Simulation summary

[DFT-PBEsol] rock-salt barium selenide, -0.5% [110] uniaxial strain: calculated density = 5.104 g cm⁻³, ⟨dNN⟩ = 3.275 Å, shortest Ba nearest-neighbour distance = 3.275 Å, distance from Ba to its farthest first-shell neighbor = 3.280 Å, average strain perpendicular to the loading direction = 0.152 %; vs experiment: unstrained BaSe (B1, Fm-3m): density = 5.02 g/cm³
[PET-OMAD-S (machine-learned potential)] thallium bismuth sulfide (TlBiS2) [R-3m] (remark: without LO-TO splitting): maximum zone-center phonon frequency (no LO-TO splitting) = 233 cm⁻¹
[DFT-PBE] TiMoN2 [P-6m2]: volume per atom = 9.8 Å3/atom
[DFT-PBEsol] Pt2Cu [P-3m1], on the lattice of Al2Cu: electron-phonon resistivity at 300 K = 9.8 uOhm cm
[PET-OMAD-S (machine-learned potential)] LiIrGa2 [Fm-3m]: volume per atom = 13.6 Å3/atom; vs experiment: volume = 13.53 Å³/atom (diffraction)
[DFT-HSE06] Rb2PtP2 [Cmcm]: computed direct band gap = 1.56 eV
[DFT-PBEsol] Ru3Rh [P-6m2]: D(E) averaged from about 0.2 eV below to about 0.2 eV above EF = 0.834 states/eV per atom, mean Fermi velocity ⟨vF⟩ = 5.437 10⁵ m/s
[r2SCAN+rVV10] tin(II) bromide (SnBr2) [Pbcn]: calculated density = 4.28 g cm⁻³, decomposition energy (negative if stable) = 45 meV per atom, cohesive energy of the solid = 2.93 eV per atom; vs experiment: SnBr2 (Pnma): density = 4.92 g/cm³, cohesive energy = 2.71 eV per atom (heats of formation)
[PBE+D3(BJ)] T2-MgAl2C2, (11-20) biaxial strain, ε = -0.8%: volume per atom = 11.1 Å3/atom; vs experiment: unstrained MgAl2C2 (P-3m1): volume = 11.49 Å³/atom (298 K, diffraction)
[DFT-r2SCAN] Li5S2Cl [Imm2]: calculated density = 1.70 g cm⁻³, cohesive energy of the solid = 3.41 eV per atom
[DFT-r2SCAN] HfNb2CN2 [P-3m1]: bulk modulus B = 278 GPa
[DFT-r2SCAN] corundum-type cobalt(III) oxide: shear modulus G = 170 GPa, tensile modulus = 424 GPa